intermetallic TaMo8Fe(501) (space group P4/m, no. 83)
functional: DFT (r2SCAN)
E_vac − E_F: 4.0 eV

silver chromium telluride AgCrTe2 (space group R-3m, no. 166), (11-20) surface plane, film thickness 3.9 Å
functional: DFT (PBEsol)
E_vac − E_F: 4.9 eV

barium palladium indium germanide BaPd2InGe (space group P4/nmm, no. 129), (100) surface plane, film thickness 6.7 Å
functional: r2SCAN+D3(BJ)-ATM
E_vac − E_F: 3.4 eV

lanthanum telluride LaTe3 (space group Cmcm, no. 63), (010) surface plane
functional: vdW-DF-cx
E_vac − E_F: 5.2 eV
expt.: LaTe3 (Cmcm): work function = 4.7 eV (film, 20 nm, (010) face, Kelvin probe force microscopy immediately after exfoliation)